DFT results

orthorhombic NbPSe (space group Immm, no. 71) / r2SCAN meta-GGA / volume: 18 Å³ per atom [expt.: volume 17.15 Å³/atom (diffraction)]